PBEsol predicts that orthorhombic WP₂ (tungsten phosphide) in Immm has a room-temperature resistivity of 51.3 μΩ cm.
PBEsol gives orthorhombic Cu₂ZnSnS₂Te₂ in Fmm2 a lowest zone-centre optic mode frequency (negative when imaginary) of 53.31 cm-1.
r2SCAN+rVV10 gives hexagonal Y₆MnBi₂ intermetallic in P-62m a computed energy gap including spin-orbit interaction of 0.00 eV.
r²SCAN gives monoclinic LaC₂IO₆ in C2/c (at 300 K) a third-order anharmonic force in classically sampled thermal configurations as a percent of the harmonic force of 12.
r2SCAN with spin–orbit coupling predicts that free carriers (electrons) in tetragonal Cu₃PO₄ in I-42m (remark: The undoped crystal's own electrons and holes change the coefficient by 10 μV/K or more up to 10²⁰ per cm³ at 300 K, up to 10²⁰ at 600 K and up to 10²⁰ at 900 K, and the second set's often at heavier doping and lower temperature too. Those values hang on the overlap, and on giving electrons and holes the same relaxation time. r2SCAN can close a real gap. HSE06 gives these bands a gap of 1.26 eV) has a S (300 K, doping 1e+18 cm⁻³) of 0 μV K⁻¹, a S (300 K, doping 1e+19 cm⁻³) of -1 μV K⁻¹, a S (300 K, doping 1e+20 cm⁻³) of -10 μV K⁻¹ and a S (300 K, doping 1e+21 cm⁻³) of -16 μV K⁻¹.
PBEsol gives La2AgAuO4 in P-1 (+1% uniaxial strain along [010]) a computed lowest direct band-gap energy E_dir of 1.669 eV.
PBE0 predicts that the Sr_Hf–Ta_Hf pair in ferroelectric orthorhombic HfO₂ (remark: some electrons of Sr_Hf–Ta_Hf(-6) may be the host's own; Sr_Hf–Ta_Hf(-6) may not be converged; some electrons of Ta_Hf(-4) may be the host's own) has a pairing energy (positive = bound) for Sr_Hf′′ + Ta_Hf′′′′ ⇌ (Sr_Hf-Ta_Hf)′′′′′′ of -0.93 eV.
r2SCAN+rVV10 predicts that rhombohedral PbSnTe₂ (lead tin telluride) in R-3m has a volumetric mass density of 7.32 g/cm³, a ΔE vs. competing phases of 5 meV/atom and an E_coh of 3.28 eV per atom.
r²SCAN predicts that orthorhombic MgTa₂N₄ (magnesium tantalum nitride) in Cmcm has an electron Fröhlich parameter α_e of 1.26, an E_b (electron polaron) of 90 meV, an electron effective mass including polaronic renormalisation of 1.0 m₀, a hole polaron coupling constant (Froehlich alpha) of 0.891, a polaron binding energy E_p (holes) of 64 meV and a hole polaron effective mass of 0.54 m₀.
revPBE predicts that chalcopyrite AgGaS₂ in I-42d has a bulk modulus K of 54 GPa. In experiments on it, the bulk modulus is 66.8 GPa.
PBEsol gives Mg3V2O8 in Cmce (+1% biaxial strain in the (100) plane) a static dielectric constant of 9.6. In experiments on unstrained Mg3V2O8 (Cmce), the static permittivity is 9.4 (ceramic, microwave frequency).
HSE06 predicts that hexagonal DyCuGe (dysprosium copper germanide) in P6₃mc has a 300 K intrinsic carrier concentration of 5.2e+20 cm⁻³, a 600 K intrinsic carrier concentration of 5.6e+20 cm⁻³ and a 900 K intrinsic carrier concentration of 6.2e+20 cm⁻³.
optB88-vdW gives half-Heusler TiCoSb a volume per atom of 17.0 A^3/atom.
r²SCAN predicts that orthorhombic Mn₅Os intermetallic in Cmmm (remark: doubtful: it relaxed to a cell whose proportions differ from the given one's by over 8%) has a bulk modulus K of 117 GPa.
r²SCAN gives a (210)-oriented B2 YAl surface a work function of 3.44 eV.
r2SCAN+rVV10 gives rhombohedral Ba₈Rh₃O (barium rhodium oxide) in R-3m a ΔE_hull of 44 meV/atom, an E_coh of 3.76 eV per atom and a volumetric mass density of 4.98 g/cm³.
r²SCAN gives MgHgS2 in P3m1 a slope of the VB edge energy vs. temperature at room temperature in a fixed cell of 0.20 meV/K, a fixed-lattice zero-point renormalisation of the valence band edge of 60 meV and an electron–phonon renormalisation of the valence band maximum at room temperature with fixed lattice parameters of 99 meV.
r²SCAN predicts that trigonal RhGeSbO₆ in P-31c has a shear modulus μ of 119 GPa, an E of 302 GPa, a Poisson's ratio of 0.27, a volumetric mass density of 6.95 g/cm³, a bulk modulus of elasticity of 208 GPa and a Ranganathan–Ostoja-Starzewski anisotropy index of 0.43.
HSE06+D3(BJ) gives monoclinic Sn₃S₂Se₄ in Cm (+1.5% biaxial strain in the (001) plane) a computed lowest direct band-gap energy E_dir of 1.520 eV.
HSE06 gives triclinic C₂₂H₂₀N₆O₁₀Zn in P-1 a computed VBM–CBM gap of 2.89 eV.
PBEsol gives Fr4Na4Te3Se in I4mm (+3% uniaxial strain along [110], other dimensions held) a computed VBM–CBM gap of 1.53 eV.
HSE06 predicts that the Cl_O–V_Zn pair in wurtzite ZnO in P6₃mc has a defect magnetic moment μ in the q = +1 state of 2 μ_B, a defect magnetic moment μ in the q = 0 state of 1 μ_B and a defect magnetic moment μ in the q = -1 state of 0 μ_B.
r²SCAN gives K4Zr5O12 in P-3m1 a volume per atom of 14.7 A^3/atom. In experiments on it, the volume is 14.58 Å³/atom (diffraction).
r2SCAN+rVV10 gives tetragonal TiAlN₂(110) [rock salt (100)] covered by delafossite PtCoO₂(01-12) a work of separation per unit area of 2.87 J/m^2, a shortest nearest-neighbour distance across the interface of 1.83 Å and a contact potential difference V_CPD of 2.62 eV.
r²SCAN predicts that CeZr7O16 in P1 has a volume per atom of 12.2 A^3/atom.
r²SCAN predicts that orthorhombic VW₁₄Mo intermetallic in Cmmm has a shortest V–W distance of 2.71 Å, a shortest W–Mo distance of 2.72 Å and a W–W nearest-neighbor distance of 2.72 Å.
r²SCAN gives CsCl-type YbPd a Drude plasma energy ħΩ_p of 3.28 eV, a Fermi-surface rms average of v_F of 1.61 ×10⁵ m/s and a ρλ of 15.3 ×10⁻¹⁶ Ω m².
HSE06 predicts that a (10-11) film of Al (about 11 Å thick, with In for the outermost Al) has a density of states within about 0.2 eV of the Fermi energy of 0.421 states/eV per atom.
r2SCAN+rVV10 gives I4/mmm Ba2SnO4(001) on F-43m GaP(110) a work of separation per unit area of 0.511 J/m^2, a shortest nearest-neighbour distance across the interface of 1.80 Å and an interface dipole barrier of -2.22 eV.
rev-vdW-DF2 predicts that ε-InSe in P-6m2 (+1.2% uniaxial strain along [11-20]) (remark: doubtful: the gap is so narrow that the bands may be crossed or inverted) has a computed VBM–CBM gap of 0.07 eV. In experiments on unstrained InSe (P-6m2), the band gap is 1.31 eV (4 K, near-band-edge photoluminescence peak).
HSE06 predicts that monoclinic C₄H₈Cd₃N₆O₁₀S₂ in P2₁/c has a computed VBM–CBM gap of 5.97 eV.
HSE06 predicts that tetragonal Ga₄SbPBi₂ in I-4 has a volume per atom of 27.8 A^3/atom.